With r²SCAN+rVV10, we obtain for amorphous Hf31Ti28Al23Y18 oxide (remark: a learned potential made the glass) a density of 5.868 g/cm³, a Young's modulus of 138.339 GPa, a mean coordination of the cations of 5.762, a mean bond length of 2.049 Å and a formation energy of -3.529 eV/atom. Calculations on monoclinic InK3S6Y2 (space group C2/m) with r²SCAN+rVV10 yield an energy above hull of 27 meV/atom, a cohesive energy of 4.54 eV/atom and a density of 3.34 g/cm³. With r2SCAN, we obtain for tetragonal LaPt2ScZn (space group I-4m2) a reflectance (450 nm) of 34 %, a reflectance (550 nm) of 47 %, a reflectance (633 nm) of 51 % and a reflectance (650 nm) of 51 %. With r²SCAN+rVV10, we obtain for ottemannite tin sesquisulfide (space group Pnma) (at 300 K) a median free path (heat carriers) of 14 nm, a median speed (heat carriers) of 1.8 km/s and a median lifetime (heat carriers) of 8.8 ps. With r2SCAN, we obtain for hexagonal Co2In9K (space group P6/mmm) a shear modulus of 34.8 GPa, a Young's modulus of 85.6 GPa, a Poisson ratio of 0.23, a density of 7.04 g/cm³, a hydrostatic bulk modulus of 52.2 GPa and a universal anisotropy index of 0.06. With r²SCAN+rVV10, we obtain for rhombohedral InTe (indium monotelluride) (space group R3m) a calculated least direct gap of 0.76 eV. In experiments on InTe (tetragonal TlSe-type, I4/mcm), the band gap is 0.4 eV (77 K, scanning tunnelling spectroscopy). With LDA (VWN), we obtain for rhombohedral Co3CuNbTa (space group R3m) (-1.5% biaxial strain in the (0001) plane) a density of states within about 0.2 eV of the Fermi level of 1.262 states/eV per atom. Calculations on Mg2Sc3CrS8 (space group R-3m) with r2SCAN yield a shear modulus of 30 GPa and a Young's modulus of 79 GPa. With HSE06, we obtain for the (010) face of orthorhombic Ir5V (space group Cmmm) (11.4 Å film) (remark: doubtful: it includes the strain energy of another functional's geometry) a surface energy of 3.0 J/m2. Calculations on tetragonal ClGdTe (space group P4/nmm) with r²SCAN+rVV10 shifted to the HSE06 gap yield a calculated onset above band gap of 0.39 eV, an onset of direct absorption at 10 per μm of 2.08 eV, a direct absorption at 589 nm of 11 per μm and an efficiency of an ideal solar cell 0.5 μm thick by direct absorption of 23.5 %. Calculations on tetragonal Ga5Nb2 (space group P4/mbm) with r2SCAN yield a colour CIELAB (L*) of 78, a colour CIELAB (a*) of 2, a colour CIELAB (b*) of 2 and a colour CIELAB (C*) of 2. With r2SCAN, we obtain for cubic ordered Mg0.5Zn0.5Ni2 (space group F-43m) a permittivity at 633 nm (ε1) of -10 and a permittivity at 633 nm (ε2) of 19.